hybrid DFT (HSE06) predicts that FeDyO3 orthoferrite (remark: 4f levels left out) has a calculated least direct gap of 3.65 eV. When FeDyO3 (Pnma) is measured, the band gap is 2.1 eV (nanostructure).

GW (G0W0 from r2SCAN) predicts that Mg2MnSe3 in Imm2 has a calculated least direct gap of 3.93 eV, a calculated band gap with spin-orbit coupling of 3.86 eV, a quasiparticle weight at valence top of 0.76 and a quasiparticle weight at conduction bottom of 0.81.

hybrid DFT (HSE06) gives orthorhombic AuBa2O3 in Cmcm a calculated least direct gap of 3.50 eV, a calculated band gap with spin-orbit coupling of 3.25 eV and a calculated least direct gap with spin-orbit coupling of 3.35 eV.

hybrid DFT (HSE06) predicts that hexagonal Al8BeMg3O16 in P63mc has a calculated least direct gap of 7.27 eV and a calculated band gap with spin-orbit coupling of 7.26 eV.

hybrid DFT (HSE06) predicts that LiAg3Ir2O6 in C2/m has a calculated least direct gap of 0.90 eV.

hybrid DFT (HSE06) predicts that monoclinic ZrUS4 in C2/m has a calculated least direct gap of 1.76 eV.

r2SCAN+rVV10 gives monoclinic Rb4P2Se9 in C2/c a calculated least direct gap of 1.76 eV.

GW (G0W0 from r2SCAN) gives AgCrS2 in R3m a calculated least direct gap of 2.29 eV, a calculated band gap with spin-orbit coupling of 2.18 eV, a quasiparticle weight at valence top of 0.72 and a quasiparticle weight at conduction bottom of 0.71.

hybrid DFT (HSE06) gives monoclinic RuCrSmSrO6 in P21 (remark: 4f levels left out) a calculated least direct gap of 1.37 eV.

hybrid DFT (HSE06) gives C10H10Cl2N2O2 in P21 a calculated least direct gap of 3.13 eV and a calculated band gap with spin-orbit coupling of 3.13 eV.

hybrid DFT (HSE06) gives cubic ScLiCs2At6 in Fm-3m a calculated least direct gap of 2.79 eV, a calculated band gap with spin-orbit coupling of 2.26 eV and a calculated least direct gap with spin-orbit coupling of 2.26 eV.

hybrid DFT (HSE06) gives monoclinic CuC4ONH7Cl in C2/m a calculated least direct gap of 4.20 eV and a calculated band gap with spin-orbit coupling of 4.13 eV.